Computed values

OSZr6 (No. 148) was studied in DFT-r2SCAN, where its formation energy equals -1.18 eV atom⁻¹.
Within DFT-r2SCAN, BiCaLaO6Sr (No. 7) is found to have a formation energy of -2.65 eV atom⁻¹.
Within r²SCAN+rVV10, C15H15NO5 (P-1) is found to have a formation energy of -0.29 eV atom⁻¹.
hexagonal InNi3 was studied in DFT-PBEsol, where its formation energy equals -0.10 eV atom⁻¹. Experiment gives InNi3 (P63/mmc) a formation enthalpy of -47.1 kJ/mol (at 298 K).
Within MACE-MPA-0 (machine-learned potential), Nb8Ni3Ru (C2/m) is found to have a formation energy of -0.09 eV atom⁻¹.
Within r²SCAN+rVV10, CsHg3Br7 (C2/m) is found to have a formation energy of -0.81 eV atom⁻¹.
Within RPA@r²SCAN, PdPt7 (No. 225) is found to have a formation energy of -0.06 eV atom⁻¹.
Co2HO6Te (No. 1) was studied in r²SCAN+U, where its formation energy equals -1.19 eV atom⁻¹.
Within SevenNet-0+D3(BJ) (machine-learned potential), In6N5As (P31m) is found to have a formation energy of 0.05 eV atom⁻¹.
Ag2C2La5 (No. 55) was studied in DFT-r2SCAN, where its formation energy equals -0.26 eV atom⁻¹.
rutile molybdenum dioxide (No. 136) was studied in DFT-r2SCAN, where its formation energy equals -2.02 eV atom⁻¹. In experiments on it, the formation enthalpy is -130 kcal/mol (tetragonal, TiO2 type, 298 K).
MnNi5 (No. 65) was studied in DFT-r2SCAN, where its formation energy equals -0.13 eV atom⁻¹.
Within r²SCAN+rVV10, Ga2O2Zn (No. 58) is found to have a formation energy of -1.24 eV atom⁻¹.
AgCl6HfK (No. 163) was studied in r²SCAN+rVV10, where its formation energy equals -1.89 eV atom⁻¹.
LaNiPtGa2 (P4/nmm) was studied in DFT-r2SCAN, where its formation energy equals -0.84 eV atom⁻¹.
BiHSrZn (No. 156) was studied in DFT (LDA) (remark: doubtful: it includes the strain energy of another functional's geometry), where its formation energy equals -0.58 eV atom⁻¹.
Within SOGGA, AgKO4Zn3 (No. 8) (remark: doubtful: it includes the strain energy of another functional's geometry) is found to have a formation energy of -1.12 eV atom⁻¹.
Within DFT-r2SCAN, chalcopyrite CuGaTe2 (I-42d) is found to have a formation energy of -0.35 eV atom⁻¹. Experimentally, CuGaTe2 (I-42d) has a formation enthalpy of -168.2 kJ/mol, or -0.4358 eV/atom.
C9H8O4 (No. 2) was studied in r²SCAN+rVV10, where its formation energy equals -0.30 eV atom⁻¹.
Within DFT-r2SCAN, Al3PdTi2 (No. 194) is found to have a formation energy of -0.62 eV atom⁻¹.
C7Si (No. 160) was studied in PET-OMat-S (machine-learned potential), where its formation energy equals 0.33 eV atom⁻¹.
AgCu3O2P (No. 1) was studied in r²SCAN+rVV10, where its formation energy equals -0.77 eV atom⁻¹.
LaZrSbO6 (P312) was studied in DFT (LDA), where its formation energy equals -3.06 eV atom⁻¹.
CrNi5 (No. 189) was studied in DFT-r2SCAN, where its formation energy equals 0.06 eV atom⁻¹.
Within LAK, FeP2W (No. 187) (remark: doubtful: it includes the strain energy of another functional's geometry) is found to have a formation energy of -0.06 eV atom⁻¹.
Within mBEEF, GaInP2 (No. 65) (remark: doubtful: it includes the strain energy of another functional's geometry) is found to have a formation energy of 0.43 eV atom⁻¹.
Within DFT-HSE06, Li10SiP2S12 (P1) is found to have a formation energy of -1.11 eV atom⁻¹.
BaKO6PdTa (No. 58) was studied in r²SCAN+rVV10, where its formation energy equals -2.36 eV atom⁻¹.
Within MACE-MPA-0 (machine-learned potential), Co3Fe3Pd2Pt2 (No. 31) (2:2 superlattice) is found to have a formation energy of -0.05 eV atom⁻¹.
Within DFT-r2SCAN, Cr4CuS8Zn (No. 216) is found to have a formation energy of -0.97 eV atom⁻¹.
Co2CuPt3 (No. 123) was studied in DFT-r2SCAN, where its formation energy equals -0.16 eV atom⁻¹.
Within DFT-r2SCAN, Co2Y3Zn4 (No. 12) is found to have a formation energy of -0.23 eV atom⁻¹.